Computed values

compound, space group, system, experiment, method, remark, result
CsTa4S8, R-3m, -, -, r²SCAN+rVV10, -, ε1 at 633 nm -0.73; imaginary dielectric function ε2(633 nm) 2.5
terbium orthochromite (TbCrO3), "Pnma, no. 62", -, "band gap = 3.27 eV (powder, UV-Vis diffuse reflectance)", HSE06 hybrid DFT, 4f levels left out, "theoretical smallest direct band-gap energy Eg,dir 4.50 eV"
LiBaLaIrO6, F-43m, -, -, r2SCAN meta-GGA, -, density 7.63 g/cm^3; cohesive energy per atom 5.44 eV atom⁻¹
Ba3O4Zn, "R-3c, no. 167", -, -, DFT (PBEsol), -, hole conductivity effective mass (directional harmonic mean) 0.990 m_e; G_Hill 34.21 GPa; E_VRH 89.66 GPa; second-order elastic constant C11 141.0 GPa; second-order elastic constant C12 61.33 GPa; second-order elastic constant C13 52.59 GPa
rhombohedral bismuth iron oxide, -, -, -, rev-vdW-DF2, -, E_f -1.36 eV atom⁻¹
"melt-quenched amorphous AlSiBaON (17.1 at.% Al, 13.4 at.% Si, 11.3 at.% Ba, 47.1 at.% O and 11.1 at.% N)", -, -, -, r²SCAN+rVV10, a learned potential made the glass, "vibrational specific heat (harmonic, T = 100 K) 0.206 kJ/(kg K); vibrational specific heat (harmonic, T = 150 K) 0.303 kJ/(kg K); vibrational specific heat (harmonic, T = 200 K) 0.385 kJ/(kg K); vibrational specific heat (harmonic, T = 250 K) 0.452 kJ/(kg K); vibrational specific heat (harmonic, T = 300 K) 0.506 kJ/(kg K); vibrational specific heat (harmonic, T = 400 K) 0.584 kJ/(kg K)"
BaMgO6SrTe, "F-43m, no. 216", p-type conduction, -, r²SCAN+SOC, -, thermoelectric power at 600 K and a carrier density of 1e+18 cm⁻³ 807 μV K⁻¹; thermoelectric power at 600 K and a carrier density of 1e+19 cm⁻³ 609 μV K⁻¹; thermoelectric power at 600 K and a carrier density of 1e+20 cm⁻³ 411 μV K⁻¹; thermoelectric power at 600 K and a carrier density of 1e+21 cm⁻³ 215 μV K⁻¹
O6Pt3Zn, "Cmmm, no. 65", at 600 K, -, r2SCAN meta-GGA, -, lattice thermal conductivity (kL) 9.6 W/m-K; κL (isotopically pure) 9.6 W/m-K; κ_lat (grain size 100 nm) 6.1 W/m-K; phonon thermal diffusivity Dph 2.8 mm²/s; isochoric volumetric heat capacity 3.38 MJ/(m³ K); specific-heat-weighted anharmonic phonon linewidth in percent of frequency 2.5
Ag3Cs4F12Rb, "I4/mmm, no. 139", -, -, HSE06 hybrid DFT, -, maximum absolute local magnetic moment on Ag (atomic-sphere integration) 0.76 Bohr magnetons; maximum absolute local magnetic moment on F (atomic-sphere integration) 0.19 Bohr magnetons
C22H16O2, "Pc, no. 7", -, -, r²SCAN+rVV10, -, E_f -0.08 eV atom⁻¹
Yb4Ni13C4, Cmmm, -, -, r2SCAN meta-GGA, -, magnetic moment per atom 0.00 μB/atom
1L-WTeSe/1L-BiTeI, -, -, -, r²SCAN+rVV10, "unreliable, as it has next to no gap", interface binding energy 13.34 meV Å⁻²; interface spacing 3.61 angstrom
BaCu2HfSe4, "I222, no. 23", -, -, sX-LDA, -, theoretical lowest direct bandgap 2.262 eV
ScZr6Zn, Amm2, -, -, r2SCAN meta-GGA, -, V/N 22.3 Å³ per atom
FeMg2O6Ru, "R3, no. 146", -, -, r²SCAN+U and HSE06, -, second-order elastic constant C11 316 GPa; second-order elastic constant C12 131 GPa; second-order elastic constant C13 117 GPa; second-order elastic constant C33 280 GPa; second-order elastic constant C44 88.9 GPa; second-order elastic constant C14 9.7 GPa
Al3Hf2Ta2, "P6/mmm, no. 191", -, -, r2SCAN meta-GGA, -, average energy of a set of vacancies 2.52 eV
Ca3In2O6, Pmc21, -, -, "derived from HSE06, and from the study of self-trapping (r²SCAN, with the carrier's self-interaction removed), with any spin-orbit correction", -, theoretical band gap (including any spin-orbit correction) minus the self-trapped hole level depth 2.05 eV
AgCuHgSe4Si, "I-4, no. 82", -, -, r2SCAN meta-GGA, -, density 6.17 g/cm^3; energy above the lowest-energy combination of other phases 8 meV/atom; cohesive energy per atom 3.08 eV atom⁻¹
NiSi/Ge (110) Schottky junction, -, -, -, r²SCAN with HSE06 band edges, -, electron barrier height 0.58 eV; hole barrier height 0.07 eV
Al5As3PSb, "Imm2, no. 44", -, -, PET-OMAD-S (machine-learned potential), without LO-TO splitting, ω_max(Γ) 407 1/cm
Ag2BaGa2, "P4/nmm, no. 129", -, -, r2SCAN meta-GGA, -, Ba-5d N(EF) per eV per Ba atom 0.76; Ag-4d N(EF) per eV per Ag atom 0.079; Ga-4s N(EF) per eV per Ga atom 0.052; Ga-4p N(EF) per eV per Ga atom 0.93
Bi2Ir2NbSc, "Pmn2_1, no. 31", at 600 K, -, r2SCAN meta-GGA, -, phonon thermal conductivity along the a axis 4.3 W/m-K; κ_lat (b axis) 3.8 W/m-K; κph ∥ c 4.3 W/m-K
Ca5YAg6, Cmmm, -, -, r2SCAN meta-GGA, -, intensity reflection coefficient at 450 nm 46 %; intensity reflection coefficient at 550 nm 62 %; intensity reflection coefficient at 633 nm 57 %; intensity reflection coefficient at 650 nm 55 %
"cubic GaP (110)/tetragonal CaMoO4 (001), lattice match 2", -, -, -, r²SCAN+rVV10, -, ideal work of separation (W_sep) 0.551 J/m^2; smallest cross-interface atomic separation 2.06 angstrom; interface dipole 0.607 eV